Calculated properties

At the r2SCAN+rVV10 level, CsBSe3 [Cc, No. 9] shows a compression modulus of 19 GPa.
According to PBE, SrHfSe3 [Pm-3m, No. 221] has a compression modulus of 64 GPa.
At the r²SCAN level, LiPt2In [I4/mmm, No. 139] shows a compression modulus of 150 GPa.
According to PBEsol, SrGaSiH [P3m1] (+1% biaxial strain in the (0001) plane) has a compression modulus of 52 GPa.
According to PBEsol, L12 ZrAl3 has a compression modulus of 109 GPa.
According to PBEsol, Al4PAs3 [I-42m, No. 121] has a compression modulus of 76 GPa.
At the PBE+D3(BJ) level, Janus SnSSe [P3m1] (+1% biaxial strain in the (0001) plane) shows a compression modulus of 34 GPa.
At the r²SCAN level, MgPd2Zn [I4/mmm, No. 139] shows a compression modulus of 131 GPa.
At the PET-MAD-S 1.6+D3(BJ) (machine-learned potential) level, Al4TeSeS2 [P3m1] shows a compression modulus of 31 GPa.
At the r²SCAN level, RbBiIn2O6 [P63/m, No. 176] shows a compression modulus of 49 GPa.
According to PBEsol, CuZnP [F-43m, No. 216] has a compression modulus of 111 GPa.
According to PBE, CaPd [Pm-3m, No. 221] (in the CaCd lattice) has a compression modulus of 15 GPa.
According to PET-OMAD-S (machine-learned potential), HfTiC2 [P4/mmm, No. 123] has a compression modulus of 248 GPa.
At the r2SCAN+rVV10 level, LiBO2 [P2/c, No. 13] shows a compression modulus of 56 GPa.
At the PBEsol level, TaAlN2 [P3m1, No. 156] shows a compression modulus of 214 GPa.
At the PBEsol level, ZrTa2B6 [R-3m] shows a compression modulus of 297 GPa.
At the r2SCAN+rVV10 level, LiMgVO4 [Cmcm, No. 63] shows a compression modulus of 108 GPa.
At the r²SCAN level, Cr3Ni3SiP2 [P-62m] shows a compression modulus of 148 GPa.
At the PBEsol level, KBa3 [Fm-3m, No. 225] shows a compression modulus of 7 GPa.
At the r2SCAN+rVV10 level, TlTaOCl4 [C2/m, No. 12] shows a compression modulus of 32 GPa.
According to r²SCAN, Ti2BeP [Pmn21, No. 31] has a compression modulus of 160 GPa.
According to PBEsol, AgAlO2 [P63/mmc, No. 194] has a compression modulus of 171 GPa.
According to PET-OMat-S (machine-learned potential), In6PAs3Sb2 [P3m1, No. 156] has a compression modulus of 52 GPa.
At the LDA level, rock-salt PbTe [Fm-3m] shows a compression modulus of 49 GPa. Experiment gives PbTe (Fm-3m) a bulk modulus of 41.1 GPa (single crystal, 303.2 K, from single-crystal elastic constants).
According to PBEsol, NaLiN2O6 [R-3, No. 148] has a compression modulus of 36 GPa.
At the PBEsol level, 2H-SiC [P63mc] (+4.5% biaxial strain in the (10-10) plane) shows a compression modulus of 162 GPa. In experiments on unstrained SiC (β (3C), F-43m), the bulk modulus is 211 GPa (298 K, from elastic constants).
According to PBEsol, NaInO2 [R-3m, No. 166] has a compression modulus of 100 GPa.
According to PBEsol, Al2SbP [P3m1, No. 156] has a compression modulus of 65 GPa.
At the PBEsol level, RbKMg2F6 [Fm-3m] shows a compression modulus of 74 GPa.
At the r²SCAN level, MnCuGe [R3m, No. 160] shows a compression modulus of 96 GPa.
At the r²SCAN level, tetragonal BaCN2 shows a compression modulus of 63 GPa. In the lab, BaCN2 (I4/mcm) shows a bulk modulus of 69 GPa (tetragonal, powder, 300 K, high-pressure synchrotron X-ray diffraction in diamond anvil cell).
According to PET-OMAD-S (machine-learned potential), Cs3RbBr4 [Pm-3m, No. 221] has a compression modulus of 12 GPa.